Computed values

Compound & Symmetry & System & Method & Remark & Result & observed \\
\hline
delafossite CuGaO2 & R-3m & - & DFT-HSE06 & - & hole conductivity effective mass (directional harmonic mean) 2.313 m0 & - \\
Bi3GaAl2Mo2Se13 & P312 & - & HSE06+D3 & - & net magnetization 0.0 μB/atom & - \\
Ba6ZrS8 & Fm-3m & holes & HSE06+SOC & - & peak thermoelectric power factor per relaxation time at 300 K 25 ×10¹⁰ W/(m K² s); peak thermoelectric power factor per relaxation time at 600 K 38 ×10¹⁰ W/(m K² s); peak thermoelectric power factor per relaxation time at 900 K 43 ×10¹⁰ W/(m K² s) & - \\
bismuth monotelluride & Fm-3m & -0.75% biaxial strain in the (001) plane & WC & - & cell volume per atom 32 Å3/atom & unstrained BiTe (Fm-3m): volume 33.85 Å³/atom (diffraction) \\
CH4P2Te & P21212 & at 0.5 GPa & DFT (LDA) & - & near-Fermi-level density of states (DOS, window half-width ≈ 0.4 eV) 0.129 states/eV per atom & - \\
Na4Y3USe8 & R-3m & - & r2SCAN+rVV10 & - & cell volume per atom 26 Å3/atom & - \\
amorphous C57H43 (1.752 g/cm3) & - & - & r2SCAN+rVV10 & a learned potential made the glass; this method failed its lab check; its conductivities tend to be low & Allen–Feldman κ at 100 K 0.352 W m⁻¹ K⁻¹; Allen–Feldman κ at 150 K 0.535 W m⁻¹ K⁻¹; Allen–Feldman κ at 200 K 0.689 W m⁻¹ K⁻¹; Allen–Feldman κ at 250 K 0.817 W m⁻¹ K⁻¹; Allen–Feldman κ at 400 K 1.09 W m⁻¹ K⁻¹; Allen–Feldman κ at 500 K 1.21 W m⁻¹ K⁻¹ & - \\
strontium carbide-II & - & - & DFT-r2SCAN & - & shear modulus 15.9 GPa; Young's modulus (Y) 42.9 GPa; Poisson's ratio 0.35; density 3.21 g/cc; bulk modulus under hydrostatic loading 46.9 GPa; A^U 5.8 & SrC2 (I4/mmm): density 3.19 g/cm³ (pycnometry) \\